According to DFT-r2SCAN, Sc2MgFeC in P4/mmm has a L* (CIELAB colour) of 73, a CIE a* of 4, a CIELAB yellow-blue coordinate b* of 0.00 and a metric chroma C*_ab of 4.
According to MACE-MPA-0 (machine-learned potential), TaZnTl2 in P4/mmm (remark: without LO-TO splitting) has a highest-frequency Γ mode without LO–TO splitting of 141 cm⁻¹.
At the DFT-r2SCAN level, orthorhombic LiSrSb in Pnma, orthorhombic shows a formation energy of -1.14 eV per atom.
At the r2SCAN+rVV10 level, Lu₂O₃(110)/Nb(110) (remark: an idealized interface; this method failed its lab check) shows an inverse areal capacitance of the interface with ions held fixed of -1.7 m²/F and a clamped-ion EOT penalty of -0.6 Å.
According to r2SCAN with HSE06 band edges, Dy on Ru's site in Ru3Al2Si3 in P-1 (site 2i at 0.04 0.29 0.42, in the growth that favours it most) has a defect formation energy at the valence band maximum (q = +1) of 4.06 eV, a defect formation energy at the valence band maximum (q = 0) of 4.29 eV, a defect formation energy at the valence band maximum (q = -1) of 4.59 eV, a defect formation energy at the valence band maximum (q = -2) of 5.24 eV and a defect formation energy at the valence band maximum (q = -3) of 5.86 eV.
According to DFT-r2SCAN, orthorhombic MnCo₂Ga₈ in Cmmm, orthorhombic has an elastic stiffness C44 of 46.6 GPa, an elastic stiffness C55 of 37.3 GPa and an elastic stiffness C66 of 49.3 GPa.
At the PBEsol+D3 level, the (010) surface of Ag2CdGeSeTe3 in Cm (8.8 Å film) shows an E_vac − E_VBM of 5.03 eV.
At the DFT-r2SCAN level, the (1 1 1̄) surface of monoclinic Cu₄Al₄(SO₄)₇(SeO₄) in Cm, monoclinic shows a γ_surf of 0.44 J m-2.
According to DFT-r2SCAN, monoclinic Cs₂SrPuO₄ in P2/m, monoclinic has an average volume per atom of 20.0 Å³/atom.
At the DFT-r2SCAN level, orthorhombic Zr₃CuC in Cmcm, orthorhombic shows an interband ε_2 at 3 eV of 11 and an interband ε_2 at 5 eV of 9.4.
At the r2SCAN+rVV10 level, MoNCl₃ (2L) shows a work of adhesion of 0.158 J m-2, an in-plane interlayer spring constant per unit area (k_∥) of 7.9 GPa/nm and an interlayer distance between facing atomic planes of 0.734 Å.
At the AM05 level, BaNi3Li2 in P6/mmm shows an electronic DOS in a window of about ±0.2 eV centered on the Fermi energy of 0.467 states/eV per atom.
At the r2SCAN with HSE06 band edges level, a Ba substitutional on Rb (BaRb) in orthorhombic rubidium tetracyanoplatinate(II) (Rb₂Pt(CN)₄) in Imma, orthorhombic (defect on 4e at 0, 0.25, 0.72, at the chemical potentials of the phases the host would decompose to) (remark: further charges may be stable) shows a defect formation energy at the valence band maximum (q = +1) of -2.16 eV.
At the DFT-r2SCAN level, tetragonal Pd₇ZnSb₂As₂ in I4/mmm, tetragonal shows an intraband plasma frequency of 4.28 eV, a √⟨v_F²⟩ of 5.90 ×10⁵ m/s, a ρλ of 17.2 ×10⁻¹⁶ Ω m², a lowest free-carrier plasma energy of 2.72 eV, a highest plasma frequency ω_p in any direction of 4.87 eV and a resistivity × MFP along the best axis of 13.5 ×10⁻¹⁶ Ω m².
At the DFT-r2SCAN level, monoclinic Hf₂ZnGe₂ in C2/m, monoclinic shows a reflectivity for light of wavelength 450 nm of 49 %, a reflectivity for light of wavelength 550 nm of 52 %, a reflectivity for light of wavelength 633 nm of 52 % and a reflectivity for light of wavelength 650 nm of 52 %.
At the r2SCAN+rVV10 level, C18H20N4 in P-1 shows a theoretical minimum direct band gap of 3.11 eV.
At the a Pourbaix diagram (r2SCAN, with tabulated energies of ions and oxides) level, monoclinic silver metaborate (AgBO₂) in Cc, monoclinic (pH: 7) shows a Gibbs free energy relative to the stable Pourbaix phases at 1.23 V and pH 7 of 0.23 eV per atom, a fraction of atoms, not counting oxygen and hydrogen, that pass into solution or the gas phase at pH 7 and a potential of 1.23 V of 100 % and a volume of oxygen-bearing solid decomposition products relative to the original volume at 1.23 V and pH 7 of 0.0.
According to MACE-MPA-0 (machine-learned potential), hexagonal ScTlCu₂O₄ in P6̄m2, hexagonal (2/2 superlattice) has an isotropic shear modulus μ (Hill approximation) of 27.45 GPa, a polycrystalline Young's modulus (Hill) of 76.25 GPa and a Voigt-Reuss-Hill Poisson ratio ν_VRH of 0.389.
According to r2SCAN+rVV10, trigonal Cd₂Be₄S₃Se₃ in P3m1, trigonal has a theoretical lowest direct band-gap energy E_dir of 2.511 eV.
At the DFT-r2SCAN level, Sc12HfIn3 in P4/mmm shows an electron occupation of the 5p subshell per indium atom of 2.9 and a band center ε_5p − E_F of occupied In states of -1.90 eV.
According to r2SCAN+rVV10, cubic Sc₃SbTe₃ in I4₁32, cubic has an elastic stiffness C11 of 112 GPa, an elastic stiffness C12 of 17.9 GPa and an elastic stiffness C44 of 24.3 GPa.
At the DFT-HSE06 level, the Zn–B complex (ZnSi–BSi) in diamond cubic silicon in Fd3̄m, cubic shows a net magnetic moment of the defect with charge -1 of 0 Bohr magnetons and a net magnetic moment of the defect with charge -2 of 1 Bohr magnetons.
At the r2SCAN+U and HSE06 level, monoclinic LaNiTeO₆ in C2, monoclinic shows a ν of the strongest IR band of 524 cm⁻¹, a highest infrared intensity among the vibrational modes of 1118 km/mol, an IR intensity summed over all modes of 6420 km/mol and a maximum polar-mode LO frequency ω_LO of 741 cm⁻¹.
According to DFT-HSE06, cubic Cs₂KRuCl₆ in Fm3̄m, cubic has a theoretical band gap E_g of 2.04 eV.